{"formula": "BeCN2", "sg": "I-42d", "xc": "r²SCAN", "r2SCAN Eg w/o SOC [eV]": 4.89}
{"formula": "β-gallium selenide", "sg": "P6_3/mmc", "xc": "PET-OMat-S+D3(BJ) (machine-learned potential)", "min. optical phonon freq. at Γ (imag. as negative) [cm^-1]": 18.52}
{"formula": "Ge4SSeTe2", "sg": "R-3m", "xc": "r²SCAN", "formation energy per atom [eV/atom]": 0.0}
{"formula": "MnFe2", "sg": "C2/m", "xc": "r²SCAN", "modulus of rigidity [GPa]": 51.0, "E [GPa]": 133, "Poisson's ratio (μ)": 0.30, "density [g cm⁻³]": 7.49, "bulk modulus [GPa]": 111, "elastic anisotropy (universal index)": 2.5}
{"formula": "Heusler Co2FeSn", "sg": "Fm-3m", "xc": "r2SCAN + SOC", "spin magnetization [T]": 1.32, "observed": "Co2FeSn (Fm-3m): saturation moment per atom = 1.295 μB (film, 5 K, magnetometry)"}
{"formula": "BaNi6B4", "sg": "P-3m1", "xc": "r²SCAN", "compression modulus [GPa]": 160}
{"formula": "Cs2KTlPb2(CO3)2AtF3", "sg": "P-6m2", "xc": "r²SCAN", "calculated band-gap energy [eV]": 2.8}
{"formula": "Ba2LaCu6", "sg": "P6/mmm", "xc": "r²SCAN", "mean net atomic charge of Ba from Bader analysis [e]": 1.15, "mean net atomic charge of La from Bader analysis [e]": 1.46, "mean net atomic charge of Cu from Bader analysis [e]": -0.63}
{"formula": "Np2O2Cl4F", "sg": "C2/m", "xc": "r2SCAN+U", "mean net atomic charge of Np from Bader analysis [e]": 2.63, "mean net atomic charge of O from Bader analysis [e]": -1.02, "mean net atomic charge of Cl from Bader analysis [e]": -0.62, "mean net atomic charge of F from Bader analysis [e]": -0.74}
{"formula": "AlPO4 (aluminium phosphate)", "sg": "P-43n", "xc": "r2SCAN+rVV10", "magnetic moment per atom [Bohr magnetons per atom]": 0.0}
{"formula": "Ca3PbF2", "sg": "Cmcm", "xc": "r²SCAN", "shortest Ca–F distance [Å]": 2.28, "shortest Ca–Pb distance [Å]": 3.35}
{"formula": "CsNaTiO3", "sg": "Cmcm", "case": "electron carriers", "xc": "HSE06 + SOC", "maximum power factor per unit relaxation time (PF/τ) at 300 K [×10¹⁰ W/(m K² s)]": 6.6, "maximum power factor per unit relaxation time (PF/τ) at 600 K [×10¹⁰ W/(m K² s)]": 16, "maximum power factor per unit relaxation time (PF/τ) at 900 K [×10¹⁰ W/(m K² s)]": 22}
{"formula": "FeSe (iron(II) selenide)", "sg": "P2/c", "xc": "r2SCAN+rVV10", "energy of exfoliation [meV/Å²]": 19.4, "E_exf [meV/atom]": 62, "monolayer E_vac − E_VBM [eV]": 5.05, "χ (monolayer) [eV]": 4.97}
{"formula": "Co4Hf3V", "sg": "Im-3m", "xc": "PET-OMat-S (machine-learned potential)", "compression modulus [GPa]": 148}
{"formula": "RbTlHfSe3", "sg": "P2_1/m", "xc": "a thermal average over PBEsol's bands (fitted to HSE06's, with spin-orbit coupling)", "HSE06 hole conductivity mass m*_cond [m_e]": 0.582}
{"formula": "YAgIn", "sg": "P-62m", "xc": "r²SCAN", "calculated band-gap energy [eV]": 0.0}
{"formula": "beta-manganese dioxide(100) slab", "sg": "P4_2/mnm", "case": "outermost layer O, subsurface Mn, from the bulk band edges", "xc": "r2SCAN+U", "surface electron affinity [eV]": 7.0, "observed": "MnO2 (β, P42/mnm): surface electron affinity = 5.29 eV (pyrolytic, high vacuum after heat treatment)"}
{"formula": "Zn2SnSiN4", "sg": "Pmn2_1", "case": "Li at the Zn position, Δμ from equilibrium with the host's decomposition products", "xc": "r2SCAN with HSE06 band edges", "remark": "further charges may be stable", "energy of defect formation with the Fermi level at the gap centre [eV]": 1.27}
{"formula": "Zn4TeS3", "sg": "P-43m", "xc": "DD-RSH-CAM with spin-orbit coupling", "calculated DD-RSH-CAM direct–fundamental gap difference Eg,dir − Eg [eV]": 0.00}
{"formula": "CuBr3", "sg": "C2/m", "xc": "DFT-LDA", "calculated band-gap energy [eV]": 0.0}
{"formula": "YScRuAg", "sg": "P4mm", "case": "neutral Y interstitial, 32 atoms/cell", "xc": "r²SCAN", "density of states within about 0.4 eV of the Fermi energy [states/eV per atom]": 0.540}
{"formula": "Zn2PtO4", "sg": "P4_322", "xc": "r²SCAN", "strongest infrared line wavenumber [cm^-1]": 553, "intensity of the strongest IR band [km/mol]": 627, "total integrated IR intensity [km/mol]": 3350, "frequency of the highest polar LO mode [cm^-1]": 656}
{"formula": "Heusler Ru2FeSn", "xc": "r²SCAN", "Ru magnetic moment [μB]": 0.56, "Fe magnetic moment [μB]": 3.35, "observed": "ordered moment = 0.4 μB (for Ru, 15 K, neutron powder diffraction), ordered moment = 3.16 μB (for Fe, at 15 K, by neutron diffraction, on a powder)"}
{"formula": "La8RuIr5", "sg": "I-4", "xc": "r²SCAN", "formation energy per atom [eV/atom]": -0.7}